Calculated properties

| formula | symmetry | case | theory | remark | result | expt. |
|---|---|---|---|---|---|---|
| Ba3Mn2PtO9 | R-3m | (01-12) surface, ending in half a plane of O over Ba, from the bulk band edges | HSE | - | valence band maximum below the vacuum level 5.52 eV | - |
| Ag₃SO₄F | P-43m, no. 215 | under biaxial strain of -1.2% in the (001) plane | r²SCAN | - | average electron effective mass 0.43 m0 | - |
| monoclinic HfO₂ | P2₁/c, no. 14 | complex formed by Sc at the Hf position and interstitial Cu | r²SCAN | - | (2+/+) charge transition level above the VBM 0.59 eV; (+/0) charge transition level above the VBM 2.07 eV; (0/2-) charge transition level above the VBM 4.19 eV | - |
| (011) Fe(TeO₃)F surface | P2₁/c, no. 14 | F termination above F and TeO, from the bulk band edges | HSE | - | valence band maximum below the vacuum level 8.77 eV | - |
| W₃Se₂S₄ | P3m1, no. 156 | - | r²SCAN+SOC | The undoped crystal's own electrons and holes change the coefficient by 10 μV/K or more up to 10¹⁹ per cm³ at 900 K, and the second set's often at heavier doping and lower temperature too. Those values hang on the gap, and on giving electrons and holes the same relaxation time. r2SCAN usually makes a gap too narrow. HSE06 gives these bands a gap of 1.06 eV | Seebeck coefficient along a at zero doping and T = 600 K -208 μV K⁻¹; Seebeck coefficient along a at zero doping and T = 900 K -172 μV K⁻¹ | - |
| ZrRuTe | F-43m, no. 216 | - | r²SCAN | - | Ru–Te nearest-neighbor distance 2.72 Å; Zr–Ru nearest-neighbor distance 2.72 Å | - |
| Ta₂Si on a Si(001) substrate, with Sb segregated at the interface | - | - | r²SCAN | - | interfacial energy 1.51 J/m^2 | - |
| Sr₃Te₂S | I4/mmm, no. 139 | - | r²SCAN+rVV10 | - | average volume per atom 33.9 Å^3/atom | - |
| Ni5Pt6P | Immm | - | r²SCAN | - | total DOS at the Fermi energy calculated with SOC 0.76 per eV per atom; cohesive energy with SOC 4.89 eV atom⁻¹ | - |
| CuHg2AlS4 | I-4 | electrons | r²SCAN+SOC | The undoped crystal's own electrons and holes change the coefficient by 10 μV/K or more up to 10¹⁸ per cm³ at 600 K and up to 10¹⁹ at 900 K, and the second set's often at heavier doping and lower temperature too. Those values hang on the gap, and on giving electrons and holes the same relaxation time. r2SCAN usually makes a gap too narrow. HSE06 gives these bands a gap of 1.33 eV | Seebeck coefficient at room temperature and a carrier concentration of 1e+18 cm⁻³ -223 μV K⁻¹; Seebeck coefficient at room temperature and a carrier concentration of 1e+19 cm⁻³ -80 μV K⁻¹; Seebeck coefficient at room temperature and a carrier concentration of 1e+20 cm⁻³ -26 μV K⁻¹ | - |
| KFeRhSe₃ | P-1, no. 2 | - | r²SCAN | - | hole effective mass at 13° from the c* axis 1.2 m0; mh* at 17° from [110] 4.5 m0; mh* at 32° from [1−10] 7.0 m0 | - |
| Cu2GaBSe4 | I-4 | (110) surface, ending in CuBSe2 over Se, from the bulk band edges | HSE | - | E_vac − E_CBM 3.61 eV | - |
| rock-salt MgS | - | interstitial H, at the defect's most favorable μ limit | r²SCAN with HSE06 band edges | - | formation energy E_f of the defect with charge +1 for a Fermi level at the top of the valence band 0.25 eV; formation energy E_f of the defect with charge -1 for a Fermi level at the top of the valence band 6.07 eV | - |
| CaInNpCl₆ | P-31c, no. 163 | - | r²SCAN+U | - | on-site magnetic moment m_Np 3.70 μ_B | - |
| Zr₂N₂Se | P6₃/mmc, no. 194 | N vacancy | r²SCAN with HSE06 band edges | further charges may be stable | zero-phonon line energy E_ZPL for capture of an electron by the defect with charge +2 0.69 eV; lattice relaxation energy for electron capture by the +2 charge state 0.34 eV; mean phonon energy Eph for capture of an electron by the +2 charge state 40 meV; Huang–Rhys factor (lower bound) for electron capture in the +2 charge state 8.6; configuration-coordinate crossing-point barrier for electron capture by the +2 charge state 0.09 eV; luminescence band maximum for radiative capture of an electron by the defect with charge +2 0.35 eV | - |
| MgCdZn2O4 | I-4m2 | +2% biaxial strain in the (001) plane | LDA (VWN) | - | computed Eg^dir 1.887 eV | - |
| C11H7ClFN3O | P-1 | - | r²SCAN+rVV10 shifted to the HSE06 gap | - | direct optical absorption onset E_onset at 1 μm⁻¹ 4.25 eV; computed E_onset − Eg 0.10 eV; direct optical absorption onset E_onset at 10 μm⁻¹ 4.58 eV; direct contribution to the absorption coefficient at 589 nm 0.00 per μm; ideal solar cell efficiency η (thickness L = 0.5 μm, direct absorption) 0.0 % | - |
| Y2ScAlN4 | Pmmm | - | GGA-PBEsol | - | lowest optical phonon frequency at Γ (imaginary shown as negative) -293.6 1/cm | - |
| Al₄SnSiSe₂ | I-4, no. 82 | - | r²SCAN | - | computed band-gap energy 1.18 eV | - |
| (110) VNiGa surface | I4mm, no. 107 | slab thickness = 11.3 Å | r²SCAN | - | DOS near EF (about ±0.2 eV) 0.847 states/eV per atom | - |
| Cs₂Bi₂ZnSe₅ | Pnma, no. 62 | - | r²SCAN+rVV10 | - | average volume per atom 32.6 Å^3/atom | volume 32.58 Å³/atom (153 K, diffraction) |
| amorphous Zn₀.₇₈Ga₀.₁₂W₀.₁O₁.₂₆ | - | - | r²SCAN+rVV10 | a learned potential made the glass | high-frequency dielectric constant ε∞ 4.09; static dielectric constant κ 15.7 | - |
| TlTiVCl6 | C2/c | - | r²SCAN+U+rVV10 | - | average electron effective mass 18.00 m0 | - |
| BaAu₂GaSn | P4/nmm, no. 129 | - | r²SCAN | - | (ρλ)_max (worst transport axis) 59.3 ×10⁻¹⁶ Ω m² | - |